Simulation summary

crystal; space group; system; theory; remark; result; experiment
GaAlTe2; P-6m2; -; r2SCAN and r2SCAN+rVV10; signs depend on the cell's orientation; Pockels tensor component r22 2.14 pm/V; -
ZrIr7; Fm-3m; -; r²SCAN; -; "occupation n_4d per Zr atom 3.1; occupied Zr 4d band center relative to the Fermi level -3.94 eV; occupation n_5d per Ir atom 7.9; occupied Ir 5d band center relative to the Fermi level -3.64 eV"; -
Ag8Zn; I4/mmm; -; r²SCAN; -; "occupation n_4d per Ag atom 9.9; occupied Ag 4d band center relative to the Fermi level -4.87 eV; occupation n_3d per Zn atom 10; occupied Zn 3d band center relative to the Fermi level -7.69 eV"; -
Ba3Lu2O5Se; P4/mmm; -; r²SCAN; -; mean atomic volume 19.6 Å3/atom; -
K2CuP; Cmcm; at T = 300 K; r2SCAN+rVV10; -; "a-axis lattice thermal conductivity of a single 100 nm grain 1.6 W/(m·K); intragranular κ_lat along the b axis (grain size 100 nm) 1.5 W/(m·K); lattice thermal conductivity along the c axis within a single 100 nm grain 2.0 W/(m·K)"; -
LiMnN2; I-42d; -; r²SCAN; -; incompressibility 98 GPa; -
MnAl2O4; P4_122; -; r2SCAN+U; -; E_f -2.95 eV/atom; MnAl2O4 (Fd-3m): formation enthalpy = -2100 kJ/mol, or -3.11 eV/atom (298 K, thermochemical tables)
cubic Si(100) covered by cubic RbCaF3(100), lattice match 2; -; -; r2SCAN+rVV10; -; "minimum distance across the interface d_min 1.76 Å; interfacial dipole -2.28 eV"; -
Zn6SeSTe4; I222; ε_biax = -0.8% in the (010) plane; PBEsol; -; lowest optical phonon frequency at Γ (imaginary shown as negative) 42.78 1/cm; -
rock-salt TlI; -; -; r2SCAN+rVV10; -; "electron density-of-states effective mass 0.77 m₀; electron effective density of states (Nc) at 300 K 1.7e+19 cm^-3; energy separation to the next conduction band 1.28 eV; valence-band hole effective mass 0.39 m₀; valence-band density-of-states effective mass 0.98 m₀; effective valence band density of states (300 K) 2.4e+19 cm^-3"; -
SrAu4In5; C2/m; -; r²SCAN; -; "strontium electric field gradient (Vzz) -1.60 ×10²¹ V/m²; EFG asymmetry (Sr) 0.34; Sr quadrupolar coupling magnitude 11.8 MHz; highest ν_NQR(Sr) 1.95 MHz"; -
Mn4CoAu; P42/mmc; (001) surface; r²SCAN; -; WF 3.55 eV; -
tetragonal BaMoO4(001) on rhombohedral NaYS2(10-14); -; -; r2SCAN+rVV10 with HSE06 band edges; -; "valence-band edge of BaMoO4 above that of NaYS2 -2.64 eV; conduction-band edge of BaMoO4 above that of NaYS2 -0.298 eV"; -
La2W2N5; P4/mmm; -; r²SCAN; -; "density of states at the Fermi level with spin-orbit coupling 0.21 per eV per atom; atomization energy per atom with SOC 6.42 eV/atom"; -
Pd2Si3; P6_3/mmc; -; PET-OMat-S (machine-learned potential); -; incompressibility 133 GPa; -
SrN2; P4_2/mnm; -; r²SCAN; -; "strontium electric field gradient (Vzz) 10.9 ×10²¹ V/m²; EFG asymmetry (Sr) 0.99; Sr quadrupolar coupling magnitude 80.1 MHz; highest ν_NQR(Sr) 12.2 MHz; nitrogen electric field gradient (Vzz) -0.31 ×10²¹ V/m²; EFG asymmetry (N) 0.66"; -
AsPO5; P2_12_12_1; -; r²SCAN; -; "electron density-of-states effective mass 0.52 m₀; electron effective density of states (Nc) at 300 K 9.5e+18 cm^-3; energy separation to the next conduction band 1.49 eV; valence-band hole effective mass 6.8 m₀; valence-band density-of-states effective mass 11 m₀; effective valence band density of states (300 K) 9.8e+20 cm^-3"; -
Bi2Sn3Te6; R-3m; -; r2SCAN+rVV10; -; "ρ 7.00 g/cc; formation energy ΔEcp relative to the most competing phases 3 meV/atom; E_coh per atom 3.05 eV/atom"; -
CuVO3; Im-3; -; r²SCAN; -; P(EF) -100 %; -
chalcopyrite CdSnP2; -; -; r²SCAN; -; "κph,a (300 K, r2SCAN BTE) 17.00 W/(m·K); r2SCAN lattice thermal conductivity κL in the b direction at 300 K from the phonon Boltzmann equation 17.00 W/(m·K); lattice contribution to the c-axis thermal conductivity at 300 K from Boltzmann transport theory at the r2SCAN level 17.61 W/(m·K); mean free path above which phonons carry half of the heat at 300 K (Boltzmann transport, r²SCAN) 334.1 nm; isotropic average of the lattice thermal conductivity tensor at 300 K without isotopic disorder (phonon Boltzmann equation, r2SCAN meta-GGA) 17.96 W/(m·K); fractional four-phonon contribution to the inverse lifetime of heat-carrying phonons at 300 K from Boltzmann transport theory at the r2SCAN level 16.0 %"; thermal conductivity = 14 W/(m K) (chalcopyrite, 300 K)
TlBa15W7TcO40; Cm; (001) surface; r²SCAN; may be polar; surface energy γ 0.47 J m⁻²; -
AcTl2O; P4/nmm; -; r2SCAN+rVV10; -; "width of the hyperbolic frequency range 0.66 eV; mean imaginary part of the interband dielectric function from 800 to 2500 nm 13"; -
La2Rh2Ag; P2/m; +2.4% biaxial strain in the (001) plane; HSE06; -; mean atomic volume 24.5 Å3/atom; -
Zr2NiCu3Al2; P3m1; -; r²SCAN; -; mean atomic volume 15.1 Å3/atom; -